Simulation summary

Crystal; Space group; System; Method; Remark; Result; lab value
Ag2AlMnSe4; I-4; -; r2SCAN+rVV10; -; "average Ag Bader charge 0.36 e; average Mn Bader charge 1.13 e; average Al Bader charge 2.22 e; average Se Bader charge -1.02 e"; -
Fm-3m Pt(100) on P4/nmm BiOBr(001); -; -; r2SCAN+rVV10 with HSE06 band edges; this method failed a lab check: a barrier's change between two metals on one substrate; "n-type Schottky barrier height -0.291 eV; p-type Schottky barrier height 3.09 eV"; -
CuScS2; P2/m; -; r2SCAN; without LO-TO splitting; ω_max(Γ) 353 cm⁻¹; -
CGeLaMn2Si; P4mm; -; r2SCAN; -; "transverse elastic wave velocity in the polycrystal 3.395 km/s; θD from the mean sound velocity 444.8 K"; -
BaSi7N10; Pc; N vacancy, site 2a at 0.22 0.16 0.34; r2SCAN with HSE06 band edges; further charges may be stable; unpaired electron count at charge -3 0.00; -
O9Se2V2; P2_1/c; substitutional chlorine impurity at the oxygen site, at (0.06, 0.54, 0.84), Wyckoff 4e, for the growth condition that minimizes the defect's E_f; r2SCAN+rVV10 with HSE06 band edges; further charges may be stable; "charge-state +1 formation energy (EF at the VB maximum) -0.86 eV; charge-state 0 formation energy (EF at the VB maximum) 1.54 eV"; -
La2Pt; Pnma; -; r2SCAN; -; "plasma energy 2.84 eV; rms Fermi velocity ⟨v_F²⟩^(1/2) 2.99 ×10⁵ m/s; product of electrical resistivity ρ and carrier mean free path λ 19.3 ×10⁻¹⁶ Ω m²; minimum plasma frequency 2.27 eV; largest intraband plasma frequency 3.37 eV; ρλ product along the best axis 14.4 ×10⁻¹⁶ Ω m²"; -
F6MgNa2Zn; P2_1/c; -; r2SCAN with spin–orbit coupling; -; "valence-band spin-splitting energy 0.00 meV; valence-band spin-splitting strength αv 0.00 eV Å; conduction-band spin splitting Δc 0.00 meV; linear spin-splitting coefficient of the conduction band 0.00 eV Å"; -
CaMgSSe; Amm2; ε_[010] = -3.6%, uniaxial; PBEsol; -; minimum optical phonon frequency ω_min at the Γ point (imaginary modes negative) -92.94 cm⁻¹; -
CsRbCd2As2; P4mm; -; PET-MAD-S 1.6 (machine-learned potential); -; "minimum optical phonon frequency ω_min at the Γ point (imaginary modes negative) 57.64 cm⁻¹; average κL at 300 K 1.306 W/m·K; κph(300 K) perpendicular to the c axis 1.695 W/m·K; c-axis lattice thermal conductivity at 300 K 0.527 W/m·K; Tr(κL)/3 at 300 K with zero isotopic mass variance 1.308 W/m·K"; -
β-NOTa; -; under biaxial strain of -0.8% in the (010) plane; WC; -; calculated minimum vertical band gap 1.994 eV; unstrained NOTa (P21/c): smallest direct gap 2.67 eV (powder, optical)
CdHgSe6Zn4; P3m1; -; r2SCAN; -; calculated minimum vertical band gap 0.649 eV; -